| Compound | Symmetry | Case | Theory | Result | experiment |
|---|---|---|---|---|---|
| SnCaSe2 | R-3m, #166 | - | GGA-PBEsol | softest optical mode frequency at q = 0 (negative if unstable) 67.86 cm-1; linear CTE α_avg (300 K) 17.39 ppm/K; α⊥c(300 K) 20.11 ppm/K; c-axis coefficient of thermal expansion (CTE) at 300 K 11.97 ppm/K; average Grüneisen parameter at 300 K 1.819; CP(T = 300 K) 99.56 J/(mol K) | - |
| SnSr2 | Fm-3m, #225 | - | r2SCAN meta-GGA | softest optical mode frequency at q = 0 (negative if unstable) 110.5 cm-1; linear CTE α_avg (300 K) 14.26 ppm/K; average Grüneisen parameter at 300 K 1.214; CP(T = 300 K) 74.67 J/(mol K); S at 298.15 K 139.86 J/(mol K) | - |
| NbSnK2O6 | Fm-3m, #225 | - | GGA-PBEsol | softest optical mode frequency at q = 0 (negative if unstable) 152.9 cm-1; linear CTE α_avg (300 K) 6.316 ppm/K; average Grüneisen parameter at 300 K 1.122; CP(T = 300 K) 211.4 J/(mol K); S at 298.15 K 226.9 J/(mol K) | - |
| AlInB2N4 | Pm, #6 | - | r2SCAN meta-GGA | softest optical mode frequency at q = 0 (negative if unstable) 116.2 cm-1; linear CTE α_avg (300 K) 5.370 ppm/K; average Grüneisen parameter at 300 K 1.456; CP(T = 300 K) 115.68 J/(mol K); S at 298.15 K 83.84 J/(mol K) | - |
| Ga5P2As3 | I-4m2 | - | GGA-PBEsol | softest optical mode frequency at q = 0 (negative if unstable) 56.71 cm-1; linear CTE α_avg (300 K) 5.046 ppm/K; average Grüneisen parameter at 300 K 0.653; CP(T = 300 K) 227.7 J/(mol K); S at 298.15 K 310.5 J/(mol K) | - |
| A15 AlMo3 | Pm-3n, #223 | - | GGA-PBEsol | softest optical mode frequency at q = 0 (negative if unstable) 161.8 cm-1; linear CTE α_avg (300 K) 5.847 ppm/K; average Grüneisen parameter at 300 K 1.676; CP(T = 300 K) 91.20 J/(mol K); S at 298.15 K 100.48 J/(mol K) | linear thermal expansion coefficient = 8 10⁻⁶/K (approximate) |
| In2Rh | Fm-3m, #225 | - | r2SCAN meta-GGA | softest optical mode frequency at q = 0 (negative if unstable) 142.4 cm-1; linear CTE α_avg (300 K) 11.26 ppm/K; average Grüneisen parameter at 300 K 1.873; CP(T = 300 K) 74.91 J/(mol K); S at 298.15 K 122.04 J/(mol K) | - |
| BiAsO4 | I41/a | - | GGA-PBEsol | softest optical mode frequency at q = 0 (negative if unstable) 81.28 cm-1; linear CTE α_avg (300 K) 9.062 ppm/K; average Grüneisen parameter at 300 K 1.491; CP(T = 300 K) 116.64 J/(mol K); S at 298.15 K 132.30 J/(mol K) | BiAsO4 (phase not stated): heat capacity = 121.12 J/(mol K) (298.15 K), standard entropy = 168.07 J/(mol K) (298.15 K) |
| Al3In2P5 | I-4m2, #119 | - | GGA-PBEsol | softest optical mode frequency at q = 0 (negative if unstable) 58.06 cm-1; average high-frequency dielectric constant 9.295; linear CTE α_avg (300 K) 2.833 ppm/K; average Grüneisen parameter at 300 K 0.416; CP(T = 300 K) 215.0 J/(mol K); S at 298.15 K 263.9 J/(mol K) | - |
| WC-type niobium nitride (NbN) | P-6m2, #187 | at 5 GPa | GGA-PBEsol | softest optical mode frequency at q = 0 (negative if unstable) 539.1 cm-1; linear CTE α_avg (300 K) 3.841 ppm/K; α⊥c(300 K) 4.037 ppm/K; c-axis coefficient of thermal expansion (CTE) at 300 K 3.449 ppm/K; average Grüneisen parameter at 300 K 1.454; CP(T = 300 K) 36.12 J/(mol K) | NbN (fcc, Fm-3m) at ambient pressure: linear thermal expansion coefficient = 10.1 10⁻⁶/K; NbN (phase not stated) at ambient pressure: linear thermal expansion coefficient = 10.1 10⁻⁶/K (293 to 543 K), heat capacity = 38.99 J/(mol K) (298.15 K) |
| InPd2Pt | P4/mmm, #123 | - | r2SCAN meta-GGA | softest optical mode frequency at q = 0 (negative if unstable) 108.4 cm-1; linear CTE α_avg (300 K) 12.28 ppm/K; average Grüneisen parameter at 300 K 2.621; CP(T = 300 K) 101.36 J/(mol K); S at 298.15 K 161.60 J/(mol K) | - |
| RhV6Si | Pm-3, #200 | - | GGA-PBEsol | softest optical mode frequency at q = 0 (negative if unstable) 167.6 cm-1; linear CTE α_avg (300 K) 7.192 ppm/K; average Grüneisen parameter at 300 K 1.597; CP(T = 300 K) 188.08 J/(mol K); S at 298.15 K 205.84 J/(mol K) | - |
| hafnon (hafnium silicate) (HfSiO4) | - | - | GGA-PBEsol | softest optical mode frequency at q = 0 (negative if unstable) 135.6 cm-1; linear CTE α_avg (300 K) 2.752 ppm/K; average Grüneisen parameter at 300 K 0.737; CP(T = 300 K) 100.98 J/(mol K); S at 298.15 K 91.20 J/(mol K) | linear thermal expansion coefficient = 2.77 10⁻⁶/K (polycrystal, 298 K, high-temperature XRD) |
| ZrPd | Cmcm | - | GGA-PBEsol | softest optical mode frequency at q = 0 (negative if unstable) 106.2 cm-1; linear CTE α_avg (300 K) 7.679 ppm/K; average Grüneisen parameter at 300 K 1.508; CP(T = 300 K) 49.72 J/(mol K); S at 298.15 K 78.08 J/(mol K) | - |
| PbSnSi2O8 | Cmm2, #35 | - | GGA-PBEsol | softest optical mode frequency at q = 0 (negative if unstable) 100.9 cm-1; linear CTE α_avg (300 K) 5.936 ppm/K; average Grüneisen parameter at 300 K 1.268; CP(T = 300 K) 211.3 J/(mol K); S at 298.15 K 186.1 J/(mol K) | - |
| hexagonal zinc selenide (ZnSe) | - | at 4 GPa | PET-OMAD-S (machine-learned potential) | softest optical mode frequency at q = 0 (negative if unstable) 46.07 cm-1; linear CTE α_avg (300 K) 6.356 ppm/K; α⊥c(300 K) 7.949 ppm/K; c-axis coefficient of thermal expansion (CTE) at 300 K 3.170 ppm/K; average Grüneisen parameter at 300 K 0.823; CP(T = 300 K) 47.10 J/(mol K) | ZnSe (F-43m) at ambient pressure: linear thermal expansion coefficient = 7 10⁻⁶/K (300 K), Grüneisen parameter = 0.75 (high-temperature value, thermal expansion); ZnSe (sphalerite, F-43m) at ambient pressure: linear thermal expansion coefficient = 7.1 10⁻⁶/K, heat capacity = 49 J/(mol K) |